[r²SCAN] Ga₃K (space group I4̄m2, tetragonal): V/N = 24 Å³ per atom; vs measured: volume 24.30 Å³/atom (diffraction)